First-principles data

| Compound | Symmetry | Functional | R2SCAN gap with the coupling [eV] | experiment |
|---|---|---|---|---|
| monoclinic CsBaAsSe4 | P2_1/m, No. 11 | r2SCAN + spin-orbit coupling | 1.19 | - |
| monoclinic Pb2SnCl8 | C2/m, No. 12 | r2SCAN + spin-orbit coupling | 2.66 | - |
| monoclinic ZrAs2Te | Pm, No. 6 | r2SCAN + spin-orbit coupling | 0.00 | - |
| rhombohedral Pb3(AsO4)2 | R-3m, No. 166 | r2SCAN + spin-orbit coupling | 3.13 | - |
| monoclinic LaSb3Se6 | P2_1/m, No. 11 | r2SCAN + spin-orbit coupling | 0.83 | - |
| monoclinic Sr4Ta2O9 | P2_1/c, No. 14 | r2SCAN + spin-orbit coupling | 4.19 | Sr4Ta2O9 (cubic): band gap 4.81 eV (powder) |
| Al(SeH)Se | Pma2 | r2SCAN + spin-orbit coupling | 3.30 | - |
| K3VO2(SO4)2 | P21 | r2SCAN + spin-orbit coupling | 3.88 | - |
| tetragonal Bi2SF4 | P4_2/mnm, No. 136 | r2SCAN + spin-orbit coupling | 1.07 | - |
| Ca2BrCl3 | R-3m | r2SCAN + spin-orbit coupling | 5.28 | - |
| rhombohedral Tl2HfTe3O12 | R-3m, No. 166 | r2SCAN + spin-orbit coupling | 2.54 | - |
| hexagonal YHTe | P-6m2, No. 187 | r2SCAN + spin-orbit coupling | 1.81 | - |
| triclinic C15H12AgN3O3S | P-1, No. 2 | r2SCAN + spin-orbit coupling | 2.31 | - |
| triclinic C11H11BrS3Si | P-1, No. 2 | r2SCAN + spin-orbit coupling | 3.13 | - |
| rhombohedral CaMgTe2 | R-3m, No. 166 | r2SCAN + spin-orbit coupling | 1.94 | - |
| orthorhombic BaSrZnTe3 | Pnma, No. 62 | r2SCAN + spin-orbit coupling | 1.47 | - |
| orthorhombic FeSb4 | C222_1, No. 20 | r2SCAN + spin-orbit coupling | 0.38 | - |
| IrPSe | Pca21 | r2SCAN + spin-orbit coupling | 1.48 | - |
| C12H8Cl2N2O4S | P-1 | r2SCAN + spin-orbit coupling | 2.28 | - |
| K-dawsonite (KAl(CO3)(OH)2) | - | r2SCAN + spin-orbit coupling | 5.99 | - |
| Zn3PI2Br | Pm | r2SCAN + spin-orbit coupling | 2.14 | - |
| monoclinic Sr3O2I2 | C2/m, No. 12 | r2SCAN + spin-orbit coupling | 3.31 | - |
| monoclinic BiSe2 | C2/m, No. 12 | r2SCAN + spin-orbit coupling | 0.69 | - |
| orthorhombic Cu2GeTeS2 | Imm2, No. 44 | r2SCAN + spin-orbit coupling | 0.33 | - |
| orthorhombic RuS2 | Pnnm, No. 58 | r2SCAN + spin-orbit coupling | 0.96 | RuS2 (laurite, Pa-3): band gap 1.4 eV (approximate value) |
| C15H9NO3 | P-1 | r2SCAN + spin-orbit coupling | 2.48 | - |
| triclinic Sr4Nb2O9 | P1, No. 1 | r2SCAN + spin-orbit coupling | 3.66 | - |
| monoclinic H2SeBr6 | C2/c, No. 15 | r2SCAN + spin-orbit coupling | 2.29 | - |
| orthorhombic CsH3 | Cmcm, No. 63 | r2SCAN + spin-orbit coupling | 3.35 | - |
| triclinic C14H18N12O8Zn | P-1, No. 2 | r2SCAN + spin-orbit coupling | 2.89 | - |
| half-Heusler YPtSb | - | r2SCAN + spin-orbit coupling | 0.25 | band gap 0.16 eV (high-temperature resistivity) |
| MgSc2Se4 | I-42d | r2SCAN + spin-orbit coupling | 1.30 | MgSc2Se4 (Fd-3m): optical gap 2.3 eV (a weak edge, below a stronger one near 2.8 eV, at 295 K, from a Tauc plot of absorption, on a powder) |